Calculated properties

AgCl$_{2}$F$_{2}$ (space group P4/mbm, tetragonal) / hybrid DFT (HSE06) / calculated smallest direct band-gap energy E$_{g}$,dir: 2.40 eV
ordered Cs$_{1.5}$Rb$_{0.5}$CuAs (space group Pm, monoclinic) / hybrid DFT (HSE06) / calculated smallest direct band-gap energy E$_{g}$,dir: 1.69 eV / bandgap calculated with spin–orbit coupling (SOC): 1.53 eV
Gd$_{4}$VO$_{4}$Se$_{4}$ (space group C2/m, monoclinic) / DFT (r2SCAN) / calculated smallest direct band-gap energy E$_{g}$,dir: 0.95 eV
MnPS3 (space group C2/m) / vdW-DF-cx / calculated smallest direct band-gap energy E$_{g}$,dir: 1.13 eV; vs expt.: optical gap = 3.0 eV (monoclinic)
PbEu$_{2}$SnTe$_{4}$ (space group P4/mmm, tetragonal) / hybrid DFT (HSE06) / calculated smallest direct band-gap energy E$_{g}$,dir: 0.89 eV
vysotskite (PdS) (space group P42/m) / hybrid DFT (HSE06) / calculated smallest direct band-gap energy E$_{g}$,dir: 1.06 eV / bandgap calculated with spin–orbit coupling (SOC): 0.86 eV / calculated spin-orbit-corrected direct band-gap energy: 1.07 eV; vs expt.: band gap = 1.6 eV, optical gap = 1.6 eV (at an unstated temperature)
C$_{5}$H$_{10}$Cl$_{4}$N$_{3}$O$_{2}$P$_{3}$ (space group P-1, triclinic) / hybrid DFT (HSE06) / calculated smallest direct band-gap energy E$_{g}$,dir: 5.79 eV / bandgap calculated with spin–orbit coupling (SOC): 5.77 eV
Li$_{2}$Hg$_{2}$O$_{2}$(O$_{2}$) (space group P-1, triclinic) / hybrid DFT (HSE06) / calculated smallest direct band-gap energy E$_{g}$,dir: 2.07 eV
PbCd$_{4}$O$_{5}$ (space group I4/m, tetragonal) / hybrid DFT (HSE06) / calculated smallest direct band-gap energy E$_{g}$,dir: 2.66 eV / bandgap calculated with spin–orbit coupling (SOC): 1.46 eV / calculated spin-orbit-corrected direct band-gap energy: 2.31 eV
CsGd$_{2}$Ag$_{3}$Te$_{5}$ (space group Cmcm, orthorhombic) / r²SCAN+rVV10 / calculated smallest direct band-gap energy E$_{g}$,dir: 1.22 eV / bandgap calculated with spin–orbit coupling (SOC): 1.04 eV
K7SrY2B15O30 (space group R32) / hybrid DFT (HSE06) / calculated smallest direct band-gap energy E$_{g}$,dir: 6.26 eV / bandgap calculated with spin–orbit coupling (SOC): 6.22 eV
Hf$_{2}$CoRhBi$_{2}$ (space group Pm, monoclinic) / hybrid DFT (HSE06) / calculated smallest direct band-gap energy E$_{g}$,dir: 1.07 eV / bandgap calculated with spin–orbit coupling (SOC): 0.90 eV / calculated spin-orbit-corrected direct band-gap energy: 1.02 eV
Zr$_{3}$O$_{3}$N$_{2}$ (space group Cm, monoclinic) / GW (G0W0@r²SCAN) / calculated smallest direct band-gap energy E$_{g}$,dir: 4.40 eV / QP renormalization factor Z$_{VBM}$: 0.77 / QP weight at the CBM: 0.80 / bandgap calculated with spin–orbit coupling (SOC): 4.15 eV / calculated spin-orbit-corrected direct band-gap energy: 4.40 eV
Cu$_{2}$HfSe$_{3}$ (space group C2/m, monoclinic) / hybrid DFT (HSE06) / calculated smallest direct band-gap energy E$_{g}$,dir: 1.55 eV / density ρ: 7.05 g cm⁻³ / decomposition energy (negative if stable): -20 meV atom⁻¹
CaLaFeVO$_{6}$ (space group Pc, monoclinic) / hybrid DFT (HSE06) / calculated smallest direct band-gap energy E$_{g}$,dir: 2.38 eV
C$_{16}$H$_{12}$Cd$_{3}$N$_{2}$O$_{16}$ (space group P-1, triclinic) / hybrid DFT (HSE06) / calculated smallest direct band-gap energy E$_{g}$,dir: 4.06 eV / bandgap calculated with spin–orbit coupling (SOC): 4.05 eV